{"formula": "LiZn (NaTl type, Fd-3m, Z = 8)", "source": "measured", "conventional cell volume [Å³]": 239.5}
{"formula": "C7H6ClN5Zn (Cc, 80 atoms per cell, 296 K, diffraction)", "source": "measured", "conventional cell volume [Å³]": 955.9}
{"formula": "H4CN2O2 (P212121, Z = 4, 100 K, diffraction)", "source": "measured", "conventional cell volume [Å³]": 294.3}
{"formula": "CeZn11 (I41/amd, 48 atoms per cell, single crystal, 295 K, powder XRD)", "source": "measured", "conventional cell volume [Å³]": 782.1}